First-principles data

Task: estimate the r2SCAN result for TaNiAl (space group Cmcm).
Answer: calculated density 10.67 g/cm3 and DOS(E_F) 0.617 per eV per atom

Task: estimate the r2SCAN result for Al11Co4 (space group #2).
Answer: worst-axis resistivity scaling figure of merit ρ_0 × λ 34.3 ×10⁻¹⁶ Ω m²

Task: estimate the PBEsol+DMFT result for VMnInBr6 (space group #149).
Answer: calculated E_g 0.00 eV

Q: What does r2SCAN+U give for Cu3Cr4P6O24 (space group #2)?
A: The magnetic moment per atom is 0.00 μ_B/atom.

Q: What does MACE-MPA-0 (machine-learned potential) give for Cu3Ni3Zr2 (space group #155)?
A: The volume per atom is 14.2 A^3/atom.

Task: estimate the r2SCAN result for cubic Laves phase Ir2Gd.
Answer: magnetic moment per atom 2.35 μ_B/atom
In the lab, it shows a net moment of 2.33 μB/atom (roughly, by magnetic measurements).

Task: estimate the r2SCAN+rVV10 result for InAu2BaS4 (space group #23).
Answer: density of electronic states at ε_F 0.32 per eV per atom

Q: What does PBEsol give for AlGa2Sc4BN8 (space group #1)?
A: The effective mass of electrons is 1.03 m_0.